compound	space group	measured	method	remark	highest zone-center phonon [cm-1]
zircon-type LuPO4	I41/amd, #141	highest zone-centre phonon = 1069 cm⁻¹ (single crystal, polarized micro-Raman at room temperature)	PET-OMAD-S (machine-learned potential)	without LO-TO splitting	1014